formula	symmetry	system	method	remark	magnetic moment per atom [μ_B/atom]	experimental value
WFeCo2	Fm-3m, no. 225	-	r2SCAN	-	1.58	-
TaNb5Sn2	P-4m2, no. 115	-	r2SCAN	-	0.00	-
Fe2As	P4/nmm, no. 129	-	r²SCAN0	-	2.28	-
YSbS3	Pnma	-	rev-vdW-DF2	-	0.00	-
AlV3C2N2	P-6m2, no. 187	-	HSE06	-	0.34	-
CoPt3	P-6m2, no. 187	-	r2SCAN	-	0.81	Co0.25Pt0.75 (Pm-3m): saturation moment per atom = 0.61 μB
TiCo7	Fm-3m, no. 225	(001) biaxial strain, ε_∥ = -2.25%, ε_⊥ = 0	r2SCAN	doubtful	1.28	-
Sc4Ni2RhGa	R-3m, no. 166	-	r2SCAN	-	0.00	-